First-principles data

AlTe (C2/m) by hybrid DFT (HSE06) -> calculated E$_g$ (direct) 1.90 eV, calculated band gap with SOC 1.48 eV, calculated smallest same-k valence-to-conduction gap with SOC 1.84 eV
Cs4Cu2BiP (Amm2) by hybrid DFT (HSE06) -> calculated E$_g$ (direct) 1.58 eV, calculated band gap with SOC 1.47 eV
Tm3O4Cl (Cmcm) by hybrid DFT (HSE06) (remark: 4f levels left out) -> calculated E$_g$ (direct) 5.77 eV
RbKNaF4 (Cmc21) by DFT (r2SCAN) -> calculated E$_g$ (direct) 0.81 eV
CdFe$_2$F$_6$ (P4$_2$/mnm, #136) by hybrid DFT (HSE06) -> calculated E$_g$ (direct) 2.56 eV
KAg(NO$_3$)$_2$ (C2/c, #15) by hybrid DFT (HSE06) -> calculated E$_g$ (direct) 4.01 eV, calculated band gap with SOC 3.90 eV
YCu3Te3 (Pnnm) by DFT (r2SCAN) -> calculated E$_g$ (direct) 0.54 eV, calculated band gap with SOC 0.33 eV; vs experiment: YCu3Te3 (trigonal, P-3): band gap 0.72 eV (thermal gap from conductivity)
LiPdH$_2$F$_8$ (P$\bar{1}$, #2) by hybrid DFT (HSE06) -> calculated E$_g$ (direct) 1.69 eV
LiInS2 (Pna21), on the r2SCAN structure by B3LYP -> calculated E$_g$ (direct) 3.61 eV; vs experiment: band gap 3.72 eV (orthorhombic wurtzite-type (beta-NaFeO2 type), single crystal, 80 K, optical absorption edge)
Tl2Hg3Se4 (C2/c), on the r2SCAN+rVV10 structure by PBE0 -> calculated E$_g$ (direct) 2.55 eV; vs experiment: optical gap 1.57 eV (at an unstated temperature)
AlZr2Se6 (C2/m) by r2SCAN+rVV10 -> calculated E$_g$ (direct) 1.05 eV
MgAlAsSe (Pmm2, #25) by hybrid DFT (HSE06) -> calculated E$_g$ (direct) 2.35 eV, calculated band gap with SOC 2.28 eV, density 3.47 g/cm³, signed distance to the hull of all other phases (positive above) 25 meV atom⁻¹